DFT results

According to r2SCAN+rVV10, Cl₇InSn₃ (space group C2/m) has an E_above_hull of 92 meV atom⁻¹, a cohesive energy of 3.12 eV atom⁻¹, a mass per unit volume of 3.91 g/cm³ and a formation energy per atom including spin-orbit coupling of -1.093 eV atom⁻¹.
According to r²SCAN, Pt₅Rh₂ (space group C2/m) has a modulus of the Rh atomic spin moment with SO coupling of 0.88 Bohr magnetons, a modulus of the Pt atomic spin moment with SO coupling of 0.33 Bohr magnetons and a total ms (with SOC) of 3.30 μB per formula unit.
At the r²SCAN level, BBa₂FN₂ (space group Pnma) (at 300 K) shows a frequency at which the normalised accumulated lattice thermal conductivity for 100 nm crystallites reaches 90% of 107 cm-1.
According to diffusion Monte Carlo on cohesion (with LDA's fixed nodes), NSbSc₂Se₃ (space group P3̄m1) has an atomisation energy per atom calculated with diffusion QMC of 4.39 eV atom⁻¹.
According to GGA-PBEsol, Pt₂V (space group I4/mmm) has an average volume per atom of 15 Å3/atom. When Pt2V (Immm) is measured, the volume is 14.39 Å³/atom (diffraction).
At the r²SCAN level, CCdFKO₃ (space group P6̄m2) shows a calculated direct gap Eg,dir of 2.624 eV. Experimentally, it has an optical gap of 5.11 eV (powder, diffuse reflectance).
According to r²SCAN, Sr2PtGa10 (space group I4/mmm) has an unscreened free-electron (Drude) plasma energy of 4.77 eV, a minimum unscreened plasma energy over polarizations of 3.04 eV, a lowest plasmon energy of 13.45 eV, a solar absorptance αs (opaque) of 37 %, a visible light transmittance of a 10 nm film of 20 % and a width of the energy range where the principal components of Re ε differ in sign of 0.00 eV.
According to r²SCAN, AsBiTi₂Zr₂ (space group I4mm) has a magnetic moment per atom of 0.0 μ_B/atom.
According to r²SCAN, Ba2MgAl (space group Cmcm) has a Ba local moment of 0.07 Bohr magnetons and an Al local moment of -0.03 Bohr magnetons.
According to HSE06 with spin–orbit coupling, hole carriers in O₂₀Sn₉Ti (space group C2/m) has a highest power factor normalised by the relaxation time at 300 K of 4.7 ×10¹⁰ W/(m K² s), a highest power factor normalised by the relaxation time at 600 K of 11 ×10¹⁰ W/(m K² s) and a highest power factor normalised by the relaxation time at 900 K of 14 ×10¹⁰ W/(m K² s).
At the r2SCAN with HSE06 band edges level, a Ti-site vacancy (V_Ti) in As₂O₇Ti (space group C2/c) (in the growth that favours it most) (remark: further charges may be stable) shows a formation energy ΔEf with the Fermi level at the center of the bandgap of 7.32 eV.
At the r²SCAN level, Co₇Mn (space group I4/mmm) shows a magnetic moment per atom of 2.0 μ_B/atom.
According to r2SCAN with HSE06 band edges, interstitial Hf (Hfᵢ) in HfO₄Zr (space group P2₁) (remark: further charges may be stable) has a (4+/3+) transition level above the valence band of 3.46 eV, a (4+/3+) transition level below the conduction band of 2.25 eV, a (3+/2+) triple donor level above the valence band of 3.82 eV, a (3+/2+) triple donor level below the conduction band of 1.89 eV, a (2+/+) double donor level above the valence band of 4.14 eV and a (2+/+) double donor level below the conduction band of 1.56 eV.
At the r2SCAN with spin–orbit coupling level, GeSbS (space group Pnna) shows a S (undoped, τ ∝ 1/DOS, 900 K) of -822 uV/K.
According to HSE, Cu₂Sn₂Sr (space group C2/m) (+2% uniaxial strain along [001], other dimensions held) (remark: without LO-TO splitting) has a top zone-centre optical mode of 186 cm-1.
At the RPA+ on HSE06's orbitals level, Ge hopping between interstitial positions in GaP (zinc-blende, net charge 0) shows a migration energy for three-dimensional diffusion of 0.92 eV.
At the BLYP level, Al₂Ga₂In₃Sb₇ (space group R3m) shows a calculated energy band gap of 0.0 eV.
According to r²SCAN, Hf₂Mg (space group I4/mmm) has a magnesium electric field gradient (Vzz) of -1.75 ×10²¹ V/m², a Mg-site field-gradient asymmetry parameter of 0.00, an abs(CQ) for Mg of 8.42 MHz, a highest Mg NQR frequency of 2.53 MHz, a hafnium electric field gradient (Vzz) of -2.40 ×10²¹ V/m² and a Hf-site field-gradient asymmetry parameter of 0.00.
According to r²SCAN, LaCoN3 (space group P-1) has a Bader volume averaged over La sites of 20.5 Å^3, a Bader volume averaged over Co sites of 14.4 Å^3 and a Bader volume averaged over N sites of 14.1 Å^3.
At the SCAN level, Cu₃In₂O₆Sc (space group P3̄m1) (remark: doubtful: it includes the strain energy of another functional's geometry) shows a formation energy from the elements of -1.8 eV atom⁻¹.
According to r2SCAN+rVV10 shifted to the HSE06 gap, Rb4Fe2S5 (space group P-1) has an index of refraction at 41° to the b-axis for a wavelength of 589 nm of 2.13, a n(589 nm) at 32° from the a axis of 2.18 and a refractive index at 589 nm at 40° to the c axis of 2.39.
According to HSE, LaHO (space group P4/nmm) has a calculated smallest valence-to-conduction band separation at the same k-point of 3.69 eV and a bandgap calculated with spin–orbit coupling (SOC) of 3.41 eV.
At the r2SCAN+U level, AlO₈TaW₂ (space group P2/c) shows a formation energy from the elements of -2.6 eV atom⁻¹.
At the r²SCAN level, Ba₂H₇Re (space group Fmm2) shows an average volume per atom of 14 Å3/atom.
According to r²SCAN, ZnSeO3 (space group P21/c) has a dNN(Se–O) of 1.68 Å and a dNN(Zn–O) of 1.96 Å.
At the GGA-PBEsol level, Fe₂Ge₂U (space group I4/mmm) (remark: doubtful) shows an electronic density of states near the Fermi level (within about 0.4 eV) of 1.602 states/eV per atom, a spin polarization near the Fermi level of 42.42 % and a largest local spin magnetic moment μ_spin of 1.351 Bohr magnetons.
At the PBEsol+DMFT level, Co6RhNi (space group Pmm2) shows a calculated energy band gap of 0.0 eV.
At the HSE06 with spin–orbit coupling level, CB electrons in GeO₆Pt₂ (space group C2/m) shows a (PF/τ)_max (300 K, abs(S) ≥ 100 μV/K) of 4.7 ×10¹⁰ W/(m K² s).
According to r2SCAN shifted to the HSE06 gap, ClO₃SrV (space group Pnma) has an index of refraction along a at a wavelength of 589 nm of 2.00, a RI at 589 nm (along b) of 2.15 and a c-axis refractive index at 589 nm of 2.07.
At the r²SCAN level, K₂NiP₂ (space group Cmcm) shows a calculated smallest valence-to-conduction band separation at the same k-point of 0.78 eV.
According to r²SCAN, Bi₂Mg₈Pt (space group C2/m) has a bismuth electric field gradient (Vzz) of 11.7 ×10²¹ V/m², a Bi-site field-gradient asymmetry parameter of 0.38, an abs(CQ) for Bi of 120 MHz and a highest Bi NQR frequency of 19.7 MHz.
According to r2SCAN shifted to the HSE06 gap with spin–orbit coupling, BiCaCl₆In (space group P3̄1c) has a long-wavelength index of refraction of 1.98, an electronic part of the relative permittivity (εel) of 3.92, an index of refraction n for 589 nm light of 2.11, a Δn (long-wavelength limit) of 0.013, a birefringence Δn at 589 nm of 0.002 and a direct-transition absorption onset at α = 1 × 10⁴ cm⁻¹ of 2.59 eV.